Simulation summary

crystal & space group & case & experiment & functional & remark & result \\
\hline
Zr2Ni2Rh4B & I4/mmm & - & - & r2SCAN & metallic, and in good metals electrons carry most of the heat & bulk-to-shear modulus ratio 2.52; v$_l$ 5.89 km/s; transverse wave speed c$_T$ 3.00 km/s; average speed of sound 3.36 km/s; Debye temperature (Θ$_D$) 419 K; κ$_{min}$ 1.2 W/(m·K) \\
AlBN$_2$ & Cm, #8 & - & - & HSE06+BSE & - & E$_B$ of the lowest-lying direct exciton 0.404 eV; excitation energy of the lowest-lying bright excitonic state 4.410 eV; refractive index at 589 nm including excitonic effects 2.327 \\
Hf$_6$CoGa$_2$ & P$\bar{6}$2m, #189 & at 16 gigapascals & - & r2SCAN & doubtful: two programs disagree under PBEsol & Im(ñ) at 589 nm 2.737; Im(ñ) at 193 nm 2.288 \\
FeAlTiO$_5$ & Cmc2$_1$, #36 & 300 K & - & r2SCAN+U & - & phonon frequency at which cumulative κ$_{lat}$ reaches 50% of the total 74 cm-1; phonon frequency at which cumulative κ$_{lat}$ reaches 90% of the total 209 cm-1 \\
HfSc$_3$Ga$_4$Sb$_4$ & I4mm, #107 & - & - & r2SCAN & - & softest optical mode frequency at q = 0 (negative if unstable) 25.13 cm-1 \\
HfTaNb$_2$ & Fm$\bar{3}$m, #225 & - & - & PBEsol with the coupling to phonons & - & linear specific heat coefficient 55.29 mJ/(mol K²) \\
C-type Y$_2$O$_3$ & - & germanium at the yttrium position complexed with nitrogen at the oxygen position & - & HSE06 & Ge_Y–N_O(+5) may not be converged & (+5/+4) defect level above the top of the valence band 0.31 eV; (+5/+4) defect level below the bottom of the conduction band 5.35 eV \\
Pb$_2$GeSn & P3m1, #156 & - & - & PET-OMAD-S (machine-learned potential) & - & softest optical mode frequency at q = 0 (negative if unstable) 17.10 cm-1 \\
BiIrO$_3$ & C2/c, #15 & - & - & r2SCAN+rVV10 & - & volume 14 Å³/atom \\
Ag$_2$ZnSiSe$_4$ & I$\bar{4}$, #82 & - & - & HSE06+D3 & - & magnetic moment per atom 0.0 Bohr magnetons per atom \\
Pnnm NiSb2(010) on I41/amd SrCu2O2(100) & - & - & - & r2SCAN+rVV10 & this method failed a lab check: work of separation & work of separation 0.91 J/m² \\
Rb$_2$CaH$_4$(001)/CuFeO$_2$(01$\bar{1}$2) heterojunction & - & - & - & r2SCAN+rVV10 with HSE06 band edges & - & hole barrier from Rb$_2$CaH$_4$ into CuFeO$_2$ -1.24 eV; electron barrier from CuFeO$_2$ into Rb$_2$CaH$_4$ 1.47 eV \\
C$_{12}$H$_{17}$PS$_3$ & P2$_1$, #4 & - & - & r2SCAN with spin–orbit coupling & - & spin splitting ΔE$_{VB}$ 3 meV; energy separation of the spin-split conduction bands 0.00 meV \\
Rb$_2$AgAuTe$_2$ & P$\bar{6}$m2, #187 & - & - & LAK & - & volume 36 Å³/atom \\
Sr2MgBiSb & Cmc21 & Li on Mg's site, in the growth that favours it most & - & r2SCAN+rVV10 with HSE06 band edges & - & E$_{form}$ at the VBM (q = 0) 0.76 eV; E$_{form}$ at the VBM (q = -1) 0.79 eV \\
beta-Ba$_2$TiO$_4$ & - & niobium at the titanium position & - & DD-RSH-CAM & - & PL band width W(300 K) for hole capture by the 0 state 0.84 eV \\
CuAu-type CuInS$_2$ & - & -1% (001) biaxial strain & unstrained CuInS2 (I-42d): volume = 21.22 Å³/atom (diffraction) & LDA & - & volume 20 Å³/atom \\
BaMnSe$_2$ & P2$_1$/c, #14 & - & - & r2SCAN+rVV10 shifted to the HSE06 gap & - & direct absorption onset at α = 1 μm⁻¹ 3.37 eV; theoretical absorption onset energy minus bandgap 0.01 eV; direct absorption onset at α = 10 μm⁻¹ 3.60 eV; direct absorption coefficient at 589 nm 0.00 per μm; η$_{max}$ of an ideal 0.5 μm thick solar cell (direct transitions only) 1.8 % \\
Sr4Ca3MnO8 & R-3m & - & - & r2SCAN+U & - & r.m.s. amplitude of thermal vibration of Sr along the c-axis at T = 298 K 0.080 Å; square root of the mean-square displacement (MSD) of Sr along an axis normal to c at 298 K 0.075 Å; r.m.s. amplitude of thermal vibration of Ca along the c-axis at T = 298 K 0.072 Å; square root of the mean-square displacement (MSD) of Ca along an axis normal to c at 298 K 0.081 Å; r.m.s. amplitude of thermal vibration of Mn along the c-axis at T = 298 K 0.123 Å; square root of the mean-square displacement (MSD) of Mn along an axis normal to c at 298 K 0.177 Å \\
LaMgAlTe$_4$ & I$\bar{4}$, #82 & - & - & DD-r2SCANH with spin-orbit coupling & - & bandgap difference (lowest direct − fundamental, DD-r2SCANH) 0.06 eV \\
monolayer WSi$_2$N$_4$ on an Ag(111) electrode & - & - & - & r2SCAN+rVV10 & - & rigid work of separation 0.456 J/m²; vertical distance between the monolayer and the surface 3.074 Å; contact work function 4.552 eV; vacuum-level shift ΔE$_{vac}$ upon sheet adsorption -1.102 eV \\
P63/mmc Ti(0001) on P63/mmc SrIn2P2(0001) & - & - & - & r2SCAN+rVV10 with HSE06 band edges & this method failed a lab check: a barrier's change between two metals on one substrate & barrier height Φ$_{Bn}$ 0.661 eV; barrier height Φ$_{Bp}$ 0.341 eV \\
BaZn2(PO4)2 & P21/c & - & volume = 14.78 Å³/atom (diffraction) & r2SCAN & - & volume 15 Å³/atom \\
CaLaPtCu & Amm2, #38 & - & - & r2SCAN & - & unsigned quadrupole coupling constant (QCC) of La 30.4 MHz; highest ν$_{NQR}$(La) 5.87 MHz; copper electric field gradient (V$_{zz}$) -3.69 ×10²¹ V/m²; copper electric field gradient (EFG) asymmetry parameter 0.38; unsigned quadrupole coupling constant (QCC) of Cu 19.6 MHz; highest ν$_{NQR}$(Cu) 10.0 MHz \\
(001) Mg$_2$NiTa$_2$O$_8$ surface & C2/c, #15 & top layer a half-occupied layer of O, then O, a half-occupied layer of O and O & - & r2SCAN+U & - & outward displacement of the outermost O atoms relative to the slab centre -0.61 Å \\
urusovite (CuAlO(AsO$_4$)) & - & 600 K & - & r2SCAN & - & phonon thermal conductivity in the a direction inside one 100 nm grain 2.4 W/(m·K); lattice thermal conductivity along the b axis within a single 100 nm grain 3.1 W/(m·K); c-axis lattice thermal conductivity of a single 100 nm grain 2.1 W/(m·K) \\
LiCaPb & P$\bar{6}$m2, #187 & - & - & r2SCAN & - & volume-specific absorption cross-section σ$_{abs}$/V of a small sphere in H₂O (400–700 nm) 17 μm²/μm³; volume-specific absorption cross-section σ$_{abs}$/V of a small sphere in H₂O (700–1350 nm) 4.8 μm²/μm³ \\
Ca2MnO4 & I41/acd & - & - & HSE06 & - & theoretical E$_g$^dir 2.72 eV \\
(010) LiLa$_2$O$_3$H surface & Immm, #71 & slab thickness = 7.5 Å & - & HSE06 & - & theoretical lowest direct band-gap energy E$_{dir}$ 3.935 eV \\
HgCd$_2$S$_3$ & Cc, #9 & - & - & r2SCAN+rVV10 & - & C44 13.0 GPa; C55 13.0 GPa; C66 18.1 GPa; C15 7.1 GPa; C25 -7.3 GPa; C35 -0.1 GPa \\
C$_{18}$H$_{28}$Cl$_4$N$_4$O$_{10}$S$_2$Zn & P$\bar{1}$, #2 & - & - & r2SCAN+rVV10 & - & shortest Zn–O distance 2.05 Å \\
Mg$_2$NiN$_2$ & C2/m, #12 & +3% (001) biaxial strain, out-of-plane dimension fixed & - & vdW-DF-cx & - & density of states N(E) averaged over approximately E$_F$ ± 0.2 eV 0.223 states/eV per atom \\